Q: What does PBE+D3 give for FeSb2O4 [P4_2/mbc, #135] (remark: D3 may have made this false; without LO-TO splitting)?
A: The top zone-centre optical mode is 686 cm-1.
As measured, it has a highest zone-centre phonon of 709 cm⁻¹ (polarised Raman).

Task: estimate the DFT (PBEsol) result for Cd4BeMgSe2Te4 [C2, #5] (uniaxial [010] strain of -1%) (remark: without LO-TO splitting).
Answer: top zone-centre optical mode 430 cm-1

Task: estimate the DFT (PBEsol) result for HfCa2Se4 [I4/mmm, #139] (remark: without LO-TO splitting).
Answer: top zone-centre optical mode 268 cm-1

Task: estimate the DFT (r2SCAN) result for Ag3Pd2Mg [P6/mmm, #191] (remark: without LO-TO splitting).
Answer: top zone-centre optical mode 284 cm-1

Q: What does r2SCAN+U give for VTiO4 [I4_1md, #109] (remark: has imaginary modes; without LO-TO splitting)?
A: The top zone-centre optical mode is 819 cm-1.

Q: What does DFT (r2SCAN) give for ThSi2-type yttrium disilicide [I4_1/amd, #141] (remark: without LO-TO splitting)?
A: The top zone-centre optical mode is 425 cm-1.

Task: estimate the HISS result for SiO2 (silicon dioxide) [Ibam, #72] (remark: without LO-TO splitting).
Answer: top zone-centre optical mode 1248 cm-1
When SiO2 (rutile (stishovite), P42/mnm) is measured, the highest zone-centre phonon is 967 cm⁻¹ (Raman scattering).

Q: What does DFT (PBEsol) give for NbHf3C2N2 [Pmm2, #25] (remark: without LO-TO splitting)?
A: The top zone-centre optical mode is 655 cm-1.

Q: What does r2SCAN+rVV10 give for MnBa2O2Cl2 [I4/mmm, #139] (remark: not the ground state; without LO-TO splitting)?
A: The top zone-centre optical mode is 402 cm-1.

Task: estimate the DFT (r2SCAN) result for CaTlSbBr2Cl4 [C2] (remark: without LO-TO splitting).
Answer: top zone-centre optical mode 240 cm-1

Task: estimate the DFT (PBEsol) result for CrMgBr6 [R-3, #148] (remark: without LO-TO splitting).
Answer: top zone-centre optical mode 255 cm-1

Q: What does DFT (r2SCAN) give for RuBiSr2O6 [C2/m, #12] (remark: has imaginary modes; without LO-TO splitting)?
A: The top zone-centre optical mode is 674 cm-1.

Q: What does PET-OMat-S (machine-learned potential) give for AlSb (aluminum antimonide) [P6_3/mmc, #194] (remark: doubtful: it relaxed to a cell whose proportions differ from the given one's by over 8%; without LO-TO splitting)?
A: The top zone-centre optical mode is 203 cm-1.
As measured, AlSb (F-43m) has a highest zone-centre phonon of 319 cm⁻¹ (infrared reststrahlen reflectivity).

Task: estimate the DFT (PBEsol) result for Si5C4Ge [I-4m2, #119] (remark: without LO-TO splitting).
Answer: top zone-centre optical mode 802 cm-1

Task: estimate the DFT (r2SCAN) result for SnPd5 [C2/m, #12] (+1.5% (010) biaxial strain) (remark: without LO-TO splitting).
Answer: top zone-centre optical mode 200 cm-1

Q: What does DFT (r2SCAN) give for AlAgTi [P6_3/mmc, #194] (remark: without LO-TO splitting)?
A: The top zone-centre optical mode is 312 cm-1.